First-principles data

AlRu₃Sc₂(010) slab in #65, 6.6 Å film
functional: PET-OMat-S (machine-learned potential)
surface energy per unit area: 1.75 J/m2

BaZnP2O7 in P-1, Cl on O's site, site 2i at 0.3 0.65 0.43, in the growth that favours it most
functional: r²SCAN with HSE06 band edges
defect formation energy at the valence band maximum (q = +1): -1.34 eV
defect formation energy at the valence band maximum (q = 0): 3.55 eV
defect formation energy at the valence band maximum (q = -1): 7.50 eV

NbTa₂HfC₄ in #25
functional: r²SCAN-L
V/N: 11.5 Å^3/atom

Pb₂Ge₃ in #12
functional: HSE06 hybrid DFT
remark: doubtful: it includes the strain energy of another functional's geometry
formation energy per atom: 0.22 eV/atom

VPd2 in Immm
functional: HSEsol+SOC
V/N: 13.6 Å^3/atom
experimental value: volume 14.18 Å³/atom (diffraction)

Fe₂V₃SbP₆O₂₄ in #1
functional: r²SCAN+U
magnetization: 0.053 T

Sc3Mg2Zr2 in Cmmm
functional: r2SCAN meta-GGA
elastic constant C11: 124 GPa
elastic constant C12: 33.5 GPa
elastic constant C13: 27.6 GPa
elastic constant C22: 132 GPa
elastic constant C23: 6.3 GPa
elastic constant C33: 134 GPa

GaBN2 in Cm
functional: DFT (PBEsol)
aggregate compressional wave velocity VP: 9.414 km s⁻¹
polycrystalline transverse sound velocity: 5.511 km s⁻¹
Debye characteristic temperature from elastic data: 894.0 K

Ni₂Zr in #63
functional: r2SCAN meta-GGA
DOS at EF: 0.77 per eV per atom

La2MgGeO6 in R-3
functional: r²SCAN+U, scaled to measurement
r2SCAN+U-derived photon energy of Mn(II) emission: 1.64 eV

Pb2PoS in P63/mmc
functional: r2SCAN meta-GGA
density ρ: 8.52 g/cm^3
E_compound − E_competing phases: 91 meV per atom
cohesive energy per atom: 3.11 eV/atom

Fr₅H₃I₂ in #12
functional: r²SCAN+rVV10
first-neighbor distance r(Fr–H): 3.07 Å
first-neighbor distance r(Fr–I): 3.88 Å

TaNb4Au in P2/m
functional: r2SCAN meta-GGA
computed E_gap: 0.00 eV

Co3V(PO4)4 in Pm
functional: r²SCAN+U
paramagnetic Curie–Weiss temperature: -162 K
bandwidth of the spin-wave dispersion: 27 meV
spin-wave stiffness constant D: 185 meV Å²
exchange stiffness A: 0.55 pJ/m

NiSn in P6/mmm
functional: r2SCAN meta-GGA
ħω_p: 4.64 eV
rms band velocity at the Fermi level: 4.76 ×10⁵ m/s
resistivity–mean free path product (ρλ): 12.1 ×10⁻¹⁶ Ω m²
minimum plasma energy ħω_p: 3.74 eV
ωp,max: 6.04 eV
electrical resistivity times electron mean free path (ρ·λ) for transport along the best axis: 8.35 ×10⁻¹⁶ Ω m²

C₁₄H₁₈N₃OP in #36
functional: r²SCAN+rVV10
ΔE(VB1–VB2): 0.00 eV